First-principles data

formula; space group; system; observed; theory; remark; result
hexagonal Sc3PdGa3Ge2; P-62m, no. 189; -; -; r2SCAN meta-GGA; -; "scandium electric field gradient (V_zz) -0.67 ×10²¹ V/m²; asymmetry parameter of the electric field gradient at Sc 0.11; modulus of the scandium nuclear quadrupole coupling e²Qq/h 3.57 MHz; highest pure quadrupole resonance frequency of scandium 0.764 MHz; palladium electric field gradient (V_zz) -0.21 ×10²¹ V/m²; asymmetry parameter of the electric field gradient at Pd 0.00"
monoclinic La3Cu2In4; C2/m, no. 12; -; -; r2SCAN meta-GGA; -; "Cu–In nearest-neighbor distance 2.72 Å; La–In nearest-neighbor distance 3.18 Å; La–Cu nearest-neighbor distance 3.23 Å"
cubic RhPSe; P213, no. 198; I on the Se site; -; DD-RSH-CAM; further charges may be stable; "(+/0) level relative to the valence band maximum 1.64 eV; (+/0) level's depth below the conduction band minimum 0.02 eV"
orthorhombic MnRhAs2; Pmn21, no. 31; -; -; r2SCAN meta-GGA; -; "manganese electric field gradient (V_zz) -2.97 ×10²¹ V/m²; asymmetry parameter of the electric field gradient at Mn 0.57; modulus of the manganese nuclear quadrupole coupling e²Qq/h 23.7 MHz; highest pure quadrupole resonance frequency of manganese 6.73 MHz; rhodium electric field gradient (V_zz) -1.98 ×10²¹ V/m²; asymmetry parameter of the electric field gradient at Rh 0.00"
orthorhombic titanium trisulfide; Cmcm, no. 63; -; TiS3 (P21/m): optical gap 1.07 eV (at an unstated temperature, from the photocurrent's spectrum, on interconnected ribbons); vdW-DF3-opt1; doubtful: the gap is so narrow that the bands may be crossed or inverted; calculated minimum direct energy gap 0.135 eV
rhombohedral magnesium germanium nitride; R-3m, no. 166; -; -; HSE06 hybrid DFT; -; electron effective mass m* 0.22 m_e
triclinic CaGe2O5; -; vacancy-mediated Ca self-diffusion, ion charge: 2, path: the easiest; -; r²SCAN on a learned potential's paths; -; E_m 3.24 eV
cubic Pd3Cd; Pm-3m, no. 221; -; -; mBEEF; -; cell volume per atom 15.8 A^3/atom